Computed values

| compound | symmetry | system | method | remark | result |
|---|---|---|---|---|---|
| Ag₂Cs₂S₄Ti | C222 | - | HSE06 | - | mean electron mass 0.72 electron masses |
| Rb2NaTiF6 | Immm | - | r2SCAN+U | - | other spins edge below the valence band top 4.55 eV; other spins edge above the conduction band bottom 0.62 eV |
| α-O₈V₂Zn₃ | - | - | r2SCAN | - | electron Frohlich coupling 4.47; electron polaron binding 298 meV; hole Frohlich coupling 2.89; hole polaron binding 187 meV; mean longitudinal polar phonon 62 meV |
| Ta6MnFeIr8 | Immm | - | r2SCAN | - | energy of formation -0.60 eV per atom |
| Ag₅Pd₅Sn₂ | Pmm2 | ordered Pmm2 structure with 17% unlike-atom pairs | MACE-MPA-0 (machine-learned potential) | - | energy of formation -0.21 eV per atom |
| Sc3Zr4TaN8 | R-3m | - | r2SCAN | - | mean Bader basin volume (Sc) 8.7 Å³; mean Bader basin volume (Zr) 11.3 Å³; mean Bader basin volume (Ta) 11.4 Å³; mean Bader basin volume (N) 12.7 Å³ |
| Ge₂Ni₆Si(101̄0) slab | P6̄2m | film thickness 22.2 Å | MACE-MPA-0 (machine-learned potential) | - | surface energy 1.76 J/m² |
| FePS | P2₁/c | missing phosphorus atom | r2SCAN with HSE06 band edges | further charges may be stable | zero phonon line (hole capture at charge -1) 0.67 eV; relaxation energy (hole capture at charge -1) 0.12 eV; mean phonon energy (hole capture at charge -1) 46 meV; lower bound on the Huang Rhys factor (hole capture at charge -1) 2.6; classical barrier to nonradiative capture (hole capture at charge -1) 0.62 eV; emission peak if radiative (hole capture at charge -1) 0.55 eV |
| Na2ZnGeO4 | Pc | - | r2SCAN | - | quadrupole coupling size (Ge) 3.59 MHz; highest NQR line (Ge) 0.591 MHz |
| NiP3 on Ge(001) | - | - | r2SCAN | - | interface energy 0.68 J/m² |
| Al₂LiNi | Fm3̄m | pH: 7 | a Pourbaix diagram (r2SCAN, with tabulated energies of ions and oxides) | - | driving force to decompose in water at pH 7 and 1.23 V 5.31 eV per atom; share of its atoms other than O and H that dissolve or leave as gas at pH 7 and 1.23 V 50 % |
| GaIrLa | Pnma | - | r2SCAN | - | absorption of a small sphere in water (400 to 700 nm) 15 μm²/μm³; absorption of a small sphere in water (700 to 1350 nm) 5.0 μm²/μm³ |
| Ag₃Al₄AuY₂ | P4̄m2 | - | r2SCAN | - | elastic constant (C11) 138 GPa; elastic constant (C12) 62.2 GPa; elastic constant (C13) 83.6 GPa; elastic constant (C33) 124 GPa; elastic constant (C44) 42.4 GPa; elastic constant (C66) 37.2 GPa |
| Al₄CuRh₃ | P4/mmm | - | HSE06 | - | elastic constant C33 268.2 GPa; elastic constant C44 119.0 GPa; Poisson's ratio (Hill average) 0.261; longitudinal speed of sound in a polycrystal 6.558 km/s; transverse speed of sound in a polycrystal 3.731 km/s; elastic Debye temperature 523.6 K |
| Fe2IrPt8 | C2/m | - | r2SCAN | - | states at Fermi level with spin-orbit coupling 0.88 per eV per atom; cohesive energy with spin-orbit coupling 5.30 eV/atom |
| Al₂GeMgN₄ | I4̄2m | free carriers (electrons) | HSE06 with spin–orbit coupling | - | highest power factor over relaxation time (with a coefficient of at least 100 microvolt per K, 300 K) 9.4 ×10¹⁰ W/(m K² s) |